[DFT (PBE)] GaHfNi [P-6m2]: compression modulus = 141 GPa
[DFT (r2SCAN)] GdOs₂Ta [Fm-3m]: compression modulus = 211 GPa
[PET-OMAD-S (machine-learned potential)] Al₂MoNi [Fm-3m]: compression modulus = 161 GPa
[DFT (r2SCAN)] B₂EuIr₂ [Fddd]: compression modulus = 187 GPa
[DFT (r2SCAN)] B₆CeFeRe [Pmmm]: compression modulus = 244 GPa
[DFT (PBEsol)] rutile GeO2 [P42/mnm]: compression modulus = 230 GPa [experimental value: bulk modulus 257.6 GPa (rutile structure, 298 K, adiabatic)]
[DFT (PBEsol)] Na [Im-3m]: compression modulus = 8 GPa [experimental value: bulk modulus 6.4 GPa (298 K, isothermal)]
[DFT (PBEsol)] ordered Mg₀.₇₅Cd₀.₂₅Te [P-43m]: compression modulus = 38 GPa
[DFT (r2SCAN)] InPt₂S₂Sb [P2₁]: compression modulus = 121 GPa
[PET-OMAD-S (machine-learned potential)] FeSi-type RuSi [P213]: compression modulus = 203 GPa
[r2SCAN+rVV10] RbTi3O5N [C2/m]: compression modulus = 79 GPa
[DFT (LDA)] ordered AlAs₀.₅P₀.₅ [P-4m2]: compression modulus = 83 GPa
[PET-OMAD-S (machine-learned potential)] Ga₂IrLi [Fm-3m], under 6 GPa: compression modulus = 156 GPa
[PBE+D3(BJ)] AsBGaN [P-6m2]: compression modulus = 74 GPa
[DFT (r2SCAN)] ScPd2Au7 [Cmmm]: compression modulus = 152 GPa
[PET-OMAD-S (machine-learned potential)] rock salt lead monoselenide, under 2 GPa: compression modulus = 57 GPa [experimental value: PbSe (cubic, Fm-3m) at ambient pressure: bulk modulus 54 GPa (from single-crystal elastic constants)]
[DFT (PBEsol)] KH (potassium hydride) [Fm-3m]: compression modulus = 15 GPa [experimental value: bulk modulus 15.6 GPa (powder, high-pressure X-ray diffraction)]
[DFT (PBE)] A15 Cr₃Os: compression modulus = 284 GPa
[DFT (r2SCAN)] BeNi₂Si [Fm-3m]: compression modulus = 218 GPa
[PET-OMAD-S (machine-learned potential)] ordered Zr₀.₅Hf₀.₅C [P4/mmm]: compression modulus = 224 GPa
[DFT (PBEsol)] 2H-aluminium nitride, under 4 GPa: compression modulus = 217 GPa [experimental value: AlN (wurtzite, P63mc) at ambient pressure: bulk modulus 208 GPa]
[r2SCAN+rVV10] Cs₆GaSb₃ [P2₁/m]: compression modulus = 15 GPa
[SevenNet-0 (machine-learned potential)] C₃Hf₂Ti [P-3m1]: compression modulus = 247 GPa
[MACE-MPA-0 (machine-learned potential)] CdMg3O4 [Amm2]: compression modulus = 90 GPa